BEEF-vdW gives Ti3Ni3PtAs4 (Cm, No. 8) a computed minimum direct band gap of 0.873 eV.
evGW@r²SCAN predicts that ScGaCl6 (C2, No. 5) has a computed minimum direct band gap of 7.470 eV and a median photon energy of the optical transitions of 13.28 eV.
DD-RSH-CAM predicts that BaAg2O2 (I4_1/amd, No. 141) has a computed minimum direct band gap of 3.743 eV.
HSEsol gives In2O3 (Cmc2_1, No. 36) (biaxially strained by -3% in the (001) plane) a computed minimum direct band gap of 2.726 eV. In the lab, unstrained In2O3 (cubic, Ia-3) shows a band gap of 2.8 eV (direct).
HSE gives RbCdAsF6 (P312) a computed minimum direct band gap of 5.669 eV.
HSE gives Ba2CuO2F (R-3m, No. 166) (biaxially strained by +1% in the (0001) plane) a computed minimum direct band gap of 3.791 eV.
DD-r²SCANH gives C5H13Cl3N2Cd (P2_1, No. 4) (constrained to the C5H13Cl3N2Zn lattice) a computed minimum direct band gap of 7.896 eV.
r²SCAN gives In4AlPAs4 (Imm2) a computed minimum direct band gap of 0.650 eV.
CAM-B3LYP gives Rb4I3BrF4 (Amm2, No. 38) (+1.5% strain applied along the [001] axis) a computed minimum direct band gap of 5.719 eV.
r²SCAN predicts that theta-Al2O3 (under 6 GPa pressure) has a computed minimum direct band gap of 6.158 eV. As measured, Al2O3 (α, R-3c) at ambient pressure has a band gap of 8.8 eV (300 K).
evGW@r²SCAN gives CClN (Pmmn, No. 59) (constrained to the CBrN lattice) a computed minimum direct band gap of 10.98 eV.
r²SCAN predicts that Pb2CdSnSe4 (P3m1, No. 156) (constrained to the Pb2CdZnSe4 lattice) has a computed minimum direct band gap of 1.047 eV.
DD-RSH-CAM gives ZrTiS6 (Pm, No. 6) a computed minimum direct band gap of 1.675 eV.
PBE0-1/3 predicts that Ca4Sn2S3O5 (Pm, No. 6) (biaxially strained by -0.5% in the (001) plane) has a computed minimum direct band gap of 3.214 eV.
r²SCAN predicts that In2S3 (Cc) has a computed minimum direct band gap of 2.105 eV. In the lab, In2S3 (β, tetragonal, spinel type, I41/amd) shows a smallest direct gap of 2.03 eV.
HSEsol predicts that the Ca2Ni3O8(110) surface (C2/m, No. 12) (15.0 Å thin film) has a computed minimum direct band gap of 2.035 eV.
r²SCAN+rVV10 predicts that a two-dimensional crystal of Th2S2SeH2 (R-3m, No. 166) (number of layers: 1) has a computed minimum direct band gap of 3.388 eV.
r²SCAN+rVV10 gives Pb4Ga4GeS12 (P-42_1c, No. 114) a computed minimum direct band gap of 2.673 eV. In the lab, it shows a band gap of 2.35 eV (optical spectrum).
DD-r²SCANH predicts that C6H9N3S2 (P2_1, No. 4) (biaxially strained by +1.5% in the (001) plane) has a computed minimum direct band gap of 4.210 eV.
evGW0@PBEsol gives W2Mo2SeTe7 (P3m1, No. 156) (+1% strain applied along the [1-100] axis) a computed minimum direct band gap of 0.935 eV.
r²SCAN gives CdTlAs3O6 (R3, No. 146) a computed minimum direct band gap of 3.307 eV.
HSE06+D3(BJ) predicts that AlBrF (P-1, No. 2) has a computed minimum direct band gap of 4.371 eV.
HSE predicts that MgHgSe2 (P2_1/m, No. 11) has a computed minimum direct band gap of 1.305 eV.
HSE predicts that InGaSTe (Ima2, No. 46) (under 3 GPa pressure) has a computed minimum direct band gap of 0.529 eV.